Computed values

L10 CoPt in P4/mmm was studied in hybrid DFT (HSE06) (remark: doubtful: the cell isn't fully relaxed), where its volume equals 14.2 Å³ per atom. When CoPt (P4/mmm) is measured, the volume is 13.34 Å³/atom (diffraction).

Within DFT (r2SCAN), Mg2NbIn4 in I4/mmm is found to have a formation energy of -0.09 eV per atom.

The 193Ir Mössbauer spectrum of FeRh4Ir4 in I4/mmm was studied in DFT (r2SCAN), where its isomer shift against Ir metal (Ir) equals 0.58 mm/s.

Ca2LaPt2PdGe3 in Amm2 (on the lattice of Ca2LaPt2PdSn3) was studied in optPBE-vdW, where its density of states within about 0.2 eV of the Fermi level equals 0.591 states/eV per atom.